Simulation summary

1. Ga$_2$LiRu (No. 225): LDA atomic volume 13.1 A^3/atom; vs experimental value: volume = 14.03 Å³/atom (diffraction)
2. zinc-blende HgTe: Stillinger-Weber (force field) atomic volume 33.7 A^3/atom; vs experimental value: volume = 33.85 Å³/atom (diffraction)
3. AlPS4 (I222): r²SCAN m$_h$* along the heaviest direction 3.63 m0, energy separation between the highest and second-highest valence bands at the VBM k-point 0.92 eV, minimum CB to CB+1 separation ΔE$_{min}$ around the CBM 1.30 eV, smallest energy separation to the next band among states near the valence band maximum 0.78 eV, limited electron density-of-states effective mass (r2SCAN) 1.08 m0
4. bcc Mo, -1.6% biaxial strain in the (001) plane: PW91 atomic volume 15.5 A^3/atom; vs experimental value: unstrained Mo (Im-3m): volume = 15.58 Å³/atom (diffraction)
5. CdFe$_2$V (No. 225): GGA-PBEsol (remark: doubtful) elastic stiffness c12 146.5 GPa, elastic stiffness c44 74.59 GPa, largest local spin magnetic moment μ$_{spin}$ 0.995 μB, ν$_{VRH}$ 0.358, isotropic aggregate V$_P$ 5.152 km/s, speed of sound (shear waves, polycrystal) 2.421 km/s
6. AgPb$_4$Pd (No. 97): PBEsol with the coupling to phonons Sommerfeld coefficient 9.59 mJ/(mol K²)
7. Ba$_2$ClP$_7$ (No. 11): r²SCAN+rVV10 atomic volume 25.2 A^3/atom; vs experimental value: volume = 25.27 Å³/atom (diffraction)
8. UB2C (R-3m, #166): GGA-PBE enthalpy of formation -0.39 eV/atom
9. D022 Al$_3$Ti, at 9 GPa: GGA-PBEsol electrical resistivity at 300 K 8.1 micro-ohm cm; vs experimental value: Al3Ti (I4/mmm): resistivity = 20 μΩ cm (film, approximate value)
10. LuNS$_2$Zr (No. 14), compare: mixture: GGA-PBEsol V$_0$ (PBEsol) 17.25 A^3/atom, formation energy calculated with the PBEsol functional -1.878 eV/atom
11. Ca in 400 nm of Ga14In22N36, doped to 1e17 cm⁻³: VASP (PBE+U) transition level referenced to the VBM 0.4379 eV, base-10 logarithm of the SRH lifetime τ$_{SRH}$ -8.84 s, open-circuit voltage 0.890 V, log₁₀ J$_d$ -15.2 A/cm²
12. Au (No. 225), -1.5% biaxial strain in the (110) plane: r²SCAN electron-phonon coupling constant λ 0.208, electron mean free path at 300 K 30.96 nm; vs experimental value: unstrained Au (Fm-3m): electron–phonon coupling constant = 0.13 (femtosecond pump-probe reflectivity)
13. OsGa2 (I4/mmm): r²SCAN ρ$_{calc}$ 12.97 g/cm³, formation energy with respect to competing phases 88 meV/atom, cohesive energy 4.77 eV/atom, Fermi-level density of states 0.01 per eV per atom
14. Ca$_4$Ge$_4$Tl$_3$ (No. 12): r²SCAN ρ$_{calc}$ 6.33 g/cm³, cohesive energy 3.21 eV/atom, Fermi-level density of states 0.351 per eV per atom
15. LiPRh$_2$ (No. 225): r²SCAN atomic volume 11.7 A^3/atom
16. AlB2P2As (I-4m2), +1.5% uniaxial strain along [001]: PET-OMAD-S (machine-learned potential) atomic volume 15.0 A^3/atom
17. AlAs$_2$MnNa (No. 115): r²SCAN site magnetic moment (max.) 3.95 μB, magnetisation μ$_{0M}$ 0.00 T, FM stabilisation energy against the most favourable competing order -226 meV per magnetic atom
18. HfN$_2$Ta (No. 187): GGA-PBEsol electrical resistivity at 300 K 21.5 micro-ohm cm
19. Be$_2$Li$_2$Se$_3$ (No. 166): HSE06+D3 calculated smallest direct band-gap energy E$_g$,dir 4.20 eV, ρ$_{calc}$ 3.81 g/cm³, formation energy with respect to competing phases 201 meV/atom
20. AsBiMnTi (No. 156), on the lattice of MnTiAsSb: GGA-PBE mean NN distance 2.581 Å, average nearest-neighbor distance at the 6-coordinate Bi site 2.787 Å
21. NiAs-type CuSn: LDA electronic DOS in a window of about ±0.2 eV centered on the Fermi energy 0.320 states/eV per atom, mean carrier speed at the Fermi energy 11.68 10⁵ m/s
22. zinc-doped GaSb with a dopant concentration of 10^19.95 cm⁻³, annealed at 500 °C after growth at 700 °C, an anion share of 1 and a hydrogen partial pressure of 10^−3 bar: VASP (PBEsol with hybrid band edges) log₁₀(p/cm⁻³) 19.95, acceptor ionisation energy 0.0107 eV, log10 of the solubility limit in cm⁻³ 20.52, supersaturation Δμ -0.336 eV
23. filled Re3B-type NPV$_3$: PBEsol+DMFT at 600 K with a fixed double counting, paramagnetic band gap of the paramagnetic state from DMFT 0.0 eV, DMFT mass enhancement 1.3, DMFT-calculated electronic heat capacity coefficient per f.u. 11.5 mJ/(mol K²), max. local √⟨m_z²⟩ (DMFT) 1.83 μB, largest PM-state long-lived site magnetic moment along one axis calculated with DMFT 0.2 μB; vs experimental value: band gap = 0 eV (filled Re3B type, a metal, no gap)
24. Y2Mo3Sn4 (P21/c), wavelength: 190, thickness: 10: r²SCAN, from the optical spectrum conduction-electron plasma energy 1.52 eV
25. MnO$_{16}$TeTi$_6$ (No. 65): r²SCAN+U ρ$_{calc}$ 4.69 g/cm³
26. B$_2$CdO$_6$Pb$_2$ (No. 148): vdW-DF3-opt2 ρ$_{calc}$ 6.36 g/cm³
27. vysotskite (PdS) (P42/m): Boltzmann equation in r²SCAN orientationally averaged κ$_{lat}$ at 300 K from r2SCAN 21.9 W m⁻¹ K⁻¹
28. L10 AuCu (P4/mmm): GGA-PBEsol unit-cell parameter a 2.838 Å, c lattice constant 3.517 Å, ρ$_{calc}$ 15.27 g/cm³, mean NN distance 2.669 Å; vs experimental value: a = 2.8, c = 3.67 Å (X-ray diffraction); AuCu (tetra-auricupride, P4/mmm): density = 15.03 g/cm³
29. MnS$_2$ (No. 166): r²SCAN+rVV10 ρ$_{calc}$ 3.28 g/cm³, cohesive energy 3.98 eV/atom; vs experimental value: MnS2 (hauerite, Pa-3): density = 3.46 g/cm³ (specific gravity)
30. GeSi (No. 164), +3.6% uniaxial strain along [0001], other dimensions held: rSCAN strain energy 16.45 meV/atom, σ$_{uniaxial}$ (tensile > 0) 6.610 GPa
31. BaCu2As4 (I4/mmm), no spin: r²SCAN calculated band-gap energy 0.00 eV
32. Ag2H (P-3m1): PET-MAD-S 1.6 (machine-learned potential) atomic volume 12.6 A^3/atom